Calculated properties

Within r2SCAN, Sc₂B₃C (Pmm2) is found to have an ωp of 5.13 eV, a Fermi velocity vF (rms) of 6.63 ×10⁵ m/s, a resistivity–mean free path product (ρλ) of 12.7 ×10⁻¹⁶ Ω m², a minimum plasma energy ħω_p of 4.79 eV, an ωp,max of 5.64 eV and a figure of merit ρλ along the optimal transport axis of 10.4 ×10⁻¹⁶ Ω m².
Within PBEsol, TaNbPt₄Al₆ (I4/mmm) is found to have an E_form of -0.73 eV atom⁻¹.
P-site O in CdGeAsP (Cc) was studied in r2SCAN with HSE06 band edges, where its (+1/0) donor level above the valence band equals 0.52 eV, its (+1/0) donor level below the conduction band equals 0.51 eV, its (0/-1) acceptor level above the valence band equals 0.55 eV and its (0/-1) acceptor level below the conduction band equals 0.48 eV.
Within r2SCAN, Sc2FeIr5B2 (P4/mbm) is found to have a magnitude of e²qQ/h at the B site of 0.290 MHz and a highest NQR transition frequency for B of 0.148 MHz.
Rh₆Zn₅Sn (Cmmm) was studied in r2SCAN, where its computed fundamental gap including spin–orbit effects equals 0.00 eV.
Co₄P₄TeSe₃ (Pc) was studied in WC (remark: doubtful: it includes the strain energy of another functional's geometry), where its E_form equals -0.44 eV atom⁻¹.
Sr₃Pd₇In₂ (R-3m) was studied in r2SCAN, where its absorptive part of the interband relative permittivity at 0.5 eV equals 72, its absorptive part of the interband relative permittivity at 0.75 eV equals 39, its absorptive part of the interband relative permittivity at 1 eV equals 32, its absorptive part of the interband relative permittivity at 1.25 eV equals 19, its absorptive part of the interband relative permittivity at 1.5 eV equals 19 and its absorptive part of the interband relative permittivity at 2 eV equals 18.
Hf₂FeIr (Fm-3m) was studied in SevenNet-0 (machine-learned potential), where its volume per atom equals 16.7 Å3/atom.
Within r2SCAN, Ba2ZnSn3 (Fmmm) is found to have an E_form of -0.65 eV atom⁻¹.
Within r2SCAN, ScZr₂Ag (Pmma) is found to have a closest Sc–Ag contact distance of 2.96 angstrom, a closest Zr–Ag contact distance of 2.99 angstrom and a closest Zr–Zr contact distance of 3.11 angstrom.
Measurements on InAs (F-43m) find a shear modulus of 28 GPa, a Young's modulus of 74 GPa, a Poisson's ratio of 0.28 (polycrystal), a C11 of 83.29 GPa (zinc blende, 300 K) and a C12 of 46.4 GPa (cubic). Within r2SCAN+rVV10, cubic InAs (F-43m) is found to have an orientation-averaged shear modulus G of 28.6 GPa, an orientation-averaged Young's modulus of 74.0 GPa, a Poisson's ratio (polycrystalline average) of 0.295, an elastic stiffness coefficient c11 of 84.5 GPa, an elastic stiffness coefficient c12 of 47.8 GPa and an elastic stiffness coefficient c13 of 47.8 GPa.
Within HSE06, Ba₂ThUS₆ (P2₁/c) is found to have a computed energy band gap of 2.61 eV.
BaTi₂Ge₂Te₃ (Cmcm) was studied in r2SCAN, where its E_form equals -0.95 eV atom⁻¹.
NiGaSbS₄ (P2₁/m) was studied in a learned potential, on a structure that the potential relaxed and DFT didn't, where its volume after relaxation with a machine-learning interatomic potential instead of DFT equals 22.08 Å3/atom, its formation energy from a machine-learning potential on its own relaxed structure without DFT relaxation equals -0.464 eV atom⁻¹ and its energy relative to competing phases from a machine-learning potential, on a geometry optimized with the potential but not with DFT equals 103 meV per atom.
Within r2SCAN+rVV10, BiO(NO₃) (Pcca) is found to have a root-mean-square displacement of bismuth atoms along a at 298 K of 0.087 angstrom, an RMS atomic displacement (Bi, b axis, 298 K) of 0.095 angstrom, a u_rms,∥c(Bi, 298 K) of 0.088 angstrom, a root-mean-square displacement of nitrogen atoms along a at 298 K of 0.116 angstrom, an RMS atomic displacement (N, b axis, 298 K) of 0.093 angstrom and a u_rms,∥c(N, 298 K) of 0.121 angstrom.
Zn₃Cr₃O₈ (R-3m) was studied in r2SCAN+U, where its ρλ product along the least favorable axis equals 79.2 ×10⁻¹⁶ Ω m² and its transport spin polarization Pt equals 100 %.
CaFe₂C₂ (I4/mmm) was studied in PET-OMat-S (machine-learned potential) (remark: without LO-TO splitting), where its highest phonon wavenumber at q = 0 (without LO–TO splitting) equals 605 1/cm.
Within r2SCAN with hybrid band edges, the GaN–a-Ga₀.₇Ti₀.₃O₁.₆₅ interface (remark: a learned potential made the glass) is found to have a barrier height for holes going from GaN to Ga₀.₇Ti₀.₃O₁.₆₅ of 1.155 eV.
Within r2SCAN, Ba₂PtCu₃Sb₄ (P-4m2) is found to have an absorptive part of the interband relative permittivity at 3 eV of 11 and an absorptive part of the interband relative permittivity at 5 eV of 8.0.
CuMg₂₄Ni₇O₃₂ (P4/mmm) was studied in r2SCAN+U, where its shear modulus G equals 106 GPa and its elastic modulus equals 266 GPa.
Measurements on FeSi2 (Cmce) find a work function of 4.7 eV (film, ultraviolet photoelectron spectroscopy). Within r2SCAN, the (101) surface of FeSi2 (P4/mmm) (ending in Si over Fe) is found to have a work function of 4.59 eV.
Within r2SCAN+rVV10 with HSE06 band edges, interstitial Te in KLaTe2 (R-3m) (remark: further charges may be stable) is found to have a zero-phonon transition energy for hole capture by the q = -2 defect of 1.90 eV, a relaxation energy for hole capture in charge state -2 of 0.62 eV, an average phonon energy for hole capture in charge state -2 of 14 meV, a lower-bound Huang-Rhys factor for capture of a hole by the defect with charge -2 of 44.2, a classical activation barrier to radiationless hole capture at a centre of charge -2 of 0.67 eV and a luminescence band maximum for radiative capture of a hole by the defect with charge -2 of 1.29 eV.
Within r2SCAN+rVV10, Rb₃CeAc₂S₆ (C2/m) is found to have an energy above the convex hull of 4 meV per atom, an E_coh of 4.91 eV atom⁻¹, a mass per unit volume of 4.58 g/cm³ and an energy of formation including the spin-orbit interaction of -2.160 eV atom⁻¹.
TiGaSi (Cmcm) (biaxially strained by -1.2% in the (001) plane) was studied in PBEsol (remark: without LO-TO splitting), where its highest phonon wavenumber at q = 0 (without LO–TO splitting) equals 402 1/cm.